First-principles data

SrKSb [No. 129]; PBEsol; bulk modulus 16 GPa
C16H12CdN10O6 [No. 2]; r2SCAN+rVV10; bulk modulus 17 GPa
Sn3La8Sb3 [No. 5]; r2SCAN+rVV10; bulk modulus 53 GPa
Pt2PmB2C [No. 123]; r²SCAN; bulk modulus 211 GPa
RuMgCa2O6 [No. 12]; r²SCAN; bulk modulus 147 GPa
RhTaTi [No. 63]; r²SCAN; bulk modulus 204 GPa
Ti4HgPb3O12 [No. 107]; r²SCAN; bulk modulus 81 GPa
Bi4Ge3O12 [I-43d]; PBE; bulk modulus 46 GPa
GeHfO4 [No. 14]; PBEsol; bulk modulus 220 GPa [observed: GeHfO4 (I41/a): bulk modulus = 242 GPa (high-pressure angle-dispersive powder X-ray diffraction)]
Sn4Ag2Ca3 [No. 12]; r²SCAN; bulk modulus 50 GPa
MnCrZr [No. 74]; r²SCAN; bulk modulus 85 GPa
Sn3NiCu2 [No. 65]; PBEsol; bulk modulus 100 GPa